Calculated properties

Nb4InC2P [P-6m2] by r2SCAN → Drude plasma frequency 4.27 eV, rms Fermi velocity ⟨v_F²⟩^(1/2) 4.64 ×10⁵ m/s, λ × ρ0 13.6 ×10⁻¹⁶ Ω m², lowest plasma frequency ωp 3.02 eV, plasma frequency along the direction where it is highest 4.77 eV, ρλ along the most favorable axis 11.1 ×10⁻¹⁶ Ω m²
GdCuTeS [P2_1/c] by r2SCAN → tellurium 5s band centre (filled states only, valence band top at zero) -11.50 eV, electron occupation of the 5p subshell per tellurium atom 4.7, tellurium 5p band centre (filled states only, valence band top at zero) -2.97 eV, electron occupation of the 3p subshell per sulfur atom 4.7, sulfur 3p band centre (filled states only, valence band top at zero) -3.75 eV
La2CCl [R-3m] by r2SCAN → cell volume per atom 23.7 Å3/atom; vs experiment: volume 23.54 Å³/atom (diffraction)
AgScW2O8 [C2/m] by HSE06 → cell volume per atom 11.9 Å3/atom
Sr2Y4Sb3N2 [I4/mmm] by r2SCAN+rVV10 → bare Drude plasma energy 1.75 eV, lowest principal unscreened plasma frequency 0.23 eV, lowest plasmon frequency 13.99 eV, solar energy absorption of an opaque layer 69 %, T_lum (film thickness 10 nm) 52 %, spectral width of the indefinite-permittivity range 0.08 eV
thallium manganese indium fluoride (Tl4Mn3InF12) [Im-3m] by r2SCAN+U → electron occupation of the 6s subshell per thallium atom 1.9, thallium 6s band centre (filled states only, valence band top at zero) -5.72 eV, electron occupation of the 6p subshell per thallium atom 0.5, thallium 6p band centre (filled states only, valence band top at zero) -6.29 eV, electron occupation of the 3d subshell per manganese atom 5.1, manganese 3d band centre (filled states only, valence band top at zero) -4.01 eV
lithium tantalum nitride (LiTa4N3) [R-3m] by r2SCAN → net magnetization 0.00 μB/atom
RbCuO [I4/mmm] by r2SCAN → sum of the elastic compliance constants s11 and s12 at 0 K 15.4 1/TPa, 0 K compliance matrix element S13 -4.46 1/TPa, 0 K compliance matrix element S33 20.3 1/TPa